{"formula": "Ge8SSe3Te4", "sg": "Pm", "case": "+0.8% axial strain in the [010] direction", "xc": "DFT (LDA)", "calculated smallest valence-to-conduction band gap at the same k-point [eV]": 0.387}
{"formula": "Rb2SiF6", "sg": "Fm-3m", "case": "on the lattice of K2SiF6", "xc": "DFT (r2SCAN)", "calculated smallest valence-to-conduction band gap at the same k-point [eV]": 9.075}
{"formula": "ordered Mg0.25Zn0.75Te", "sg": "Cm", "measured": "Mg0.25Zn0.75Te (alloy, F-43m): band gap 2.4 eV (UV-vis-NIR transmittance)", "xc": "PBE+D3(BJ)", "calculated smallest valence-to-conduction band gap at the same k-point [eV]": 1.183}
{"formula": "ordered Ga0.5Al0.5N", "sg": "P4/mmm", "case": "at 20 gigapascals", "xc": "DFT (LDA)", "calculated smallest valence-to-conduction band gap at the same k-point [eV]": 2.953}
{"formula": "ordered In0.5Al0.5P", "sg": "P-4m2", "case": "+1.6% equibiaxial strain in (100)", "measured": "In0.5Al0.5P (alloy, F-43m): smallest direct gap 2.61 eV (film, 6e+17 carriers per cm³, p-type cladding layer in laser structure, photoreflectance)", "xc": "B3PW91", "calculated smallest valence-to-conduction band gap at the same k-point [eV]": 2.672}
{"formula": "HfZr2TiO8", "sg": "C222", "case": "+1.6% uniaxial strain along [001], other dimensions held", "xc": "PBEsol0", "calculated smallest valence-to-conduction band gap at the same k-point [eV]": 5.224}
{"formula": "Ti2SrBaO6", "sg": "Cm", "case": "+1.5% equibiaxial strain in (001)", "measured": "Ti2SrBaO6 (alloy, Pm-3m): smallest direct gap 3.96 eV (film, optical transmittance)", "xc": "PBE0", "calculated smallest valence-to-conduction band gap at the same k-point [eV]": 4.701}
{"formula": "half-Heusler ZnLiAs", "sg": "F-43m", "measured": "band gap 1.51 eV (300 K, optical absorption edge)", "xc": "HSE06@PBE", "calculated smallest valence-to-conduction band gap at the same k-point [eV]": 1.534}
{"formula": "AlGaTeO6 (100) surface", "sg": "P-42_1m", "case": "6.9 Å thick film", "xc": "HSE06@PBE", "calculated smallest valence-to-conduction band gap at the same k-point [eV]": 2.805}
{"formula": "ZrO2", "sg": "P4_2/nmc", "measured": "ZrO2 (tetragonal, P42/nmc): smallest direct gap 5.87 eV (film, nanostructure, 5 nm layers in Al2O3 nanolaminate, Al2O3 absorption subtracted, optical transmission and reflection)", "xc": "HSE06@PBE", "calculated smallest valence-to-conduction band gap at the same k-point [eV]": 6.236}
{"formula": "InS", "case": "two-dimensional structure", "xc": "BLYP", "calculated smallest valence-to-conduction band gap at the same k-point [eV]": 1.955}
{"formula": "ZrSSe", "sg": "P-3m1", "case": "two-dimensional structure, 3-layer slab", "xc": "r2SCAN+rVV10", "calculated smallest valence-to-conduction band gap at the same k-point [eV]": 0.988}
{"formula": "ZnCd2S3 (100) surface", "sg": "C2", "case": "12.0 Å thick film", "xc": "DFT (r2SCAN)", "calculated smallest valence-to-conduction band gap at the same k-point [eV]": 2.151}
{"formula": "ordered HgS0.2Se0.8 (11-20) surface", "sg": "R3m", "case": "8.6 Å thick film", "xc": "WC", "calculated smallest valence-to-conduction band gap at the same k-point [eV]": 0.540}
{"formula": "6H-SiC", "sg": "P6_3mc", "case": "+3% [0001] uniaxial strain, lateral dimensions fixed", "measured": "unstrained SiC (cubic, F-43m): smallest direct gap 6.0 eV (300 K)", "xc": "PBE0@PBE", "calculated smallest valence-to-conduction band gap at the same k-point [eV]": 4.746}
{"formula": "InB3N4", "sg": "P-43m", "xc": "GFN1-xTB (tight binding)", "calculated smallest valence-to-conduction band gap at the same k-point [eV]": 3.892}
{"formula": "Al5InP6", "sg": "P31m", "xc": "PBE+D3(BJ)", "calculated smallest valence-to-conduction band gap at the same k-point [eV]": 2.179}
{"formula": "MgAl2O4", "sg": "R3m", "case": "-1.5% biaxial strain in the (0001) plane, other dimensions held", "xc": "HSE06@PBE", "calculated smallest valence-to-conduction band gap at the same k-point [eV]": 6.431}
{"formula": "AlYN2", "sg": "P3m1", "xc": "DFT (LDA)", "calculated smallest valence-to-conduction band gap at the same k-point [eV]": 2.561}
{"formula": "scheelite SrWO4", "sg": "I41/a", "xc": "DFT (PBEsol)", "calculated smallest valence-to-conduction band gap at the same k-point [eV]": 4.342}
{"formula": "ilmenite-type MgGeO3", "sg": "R-3", "case": "at 12 GPa", "measured": "MgGeO3 (Pbca) at ambient pressure: optical gap 5.68 eV (polycrystal, 295 K, diffuse reflectance)", "xc": "HSE06@PBE", "calculated smallest valence-to-conduction band gap at the same k-point [eV]": 6.418}
{"formula": "ordered In0.5Al0.5N", "sg": "P3m1", "measured": "In0.5Al0.5N (alloy, wurtzite, P63mc): optical gap 2.56 eV (film, sputtered on sapphire, degenerate n-type 10^20-10^21 cm-3, Burstein-Moss shifted)", "xc": "PBE0", "calculated smallest valence-to-conduction band gap at the same k-point [eV]": 2.784}
{"formula": "rocksalt BaSe", "sg": "Fm-3m", "case": "-1% axial strain in the [110] direction", "measured": "unstrained BaSe (NaCl type, Fm-3m): smallest direct gap 3.66 eV (single crystal, 2 K, direct gap at X point)", "xc": "vdW-DF-C09", "calculated smallest valence-to-conduction band gap at the same k-point [eV]": 2.390}
{"formula": "Mo2Te3S", "case": "sheet", "xc": "rSCAN", "calculated smallest valence-to-conduction band gap at the same k-point [eV]": 1.288}
{"formula": "Al2InP2As", "sg": "I-4m2", "case": "+3% biaxial strain parallel to (001), zero out-of-plane strain", "xc": "HSE06@PBE", "calculated smallest valence-to-conduction band gap at the same k-point [eV]": 2.171}
{"formula": "RbO3F", "sg": "R3m", "xc": "GW (G0W0 from PBE)", "calculated smallest valence-to-conduction band gap at the same k-point [eV]": 5.435}
{"formula": "SrMg2As2", "sg": "P-3m1", "xc": "r2SCAN+D4", "calculated smallest valence-to-conduction band gap at the same k-point [eV]": 2.261}
{"formula": "ordered Ge0.25Si0.75", "sg": "Pmn2_1", "xc": "HSE06@PBE", "calculated smallest valence-to-conduction band gap at the same k-point [eV]": 1.205}
{"formula": "beta-Mg3As2", "sg": "P-3m1", "measured": "Mg3As2 (cubic, Ia-3): band gap 2.6 eV", "xc": "r2SCAN0", "calculated smallest valence-to-conduction band gap at the same k-point [eV]": 2.756}
{"formula": "LuAsO3", "sg": "R-3c", "xc": "DFT (r2SCAN)", "calculated smallest valence-to-conduction band gap at the same k-point [eV]": 0.297}
{"formula": "zincblende ZnSe (110) surface", "case": "10.0 Å thick film", "measured": "bulk ZnSe (zincblende, F-43m): band gap 2.82 eV (0 K)", "xc": "hybrid DFT (HSE06)", "calculated smallest valence-to-conduction band gap at the same k-point [eV]": 2.943}
{"formula": "cubic HgF2", "xc": "PBEsol+D3(BJ)", "calculated smallest valence-to-conduction band gap at the same k-point [eV]": 0.944}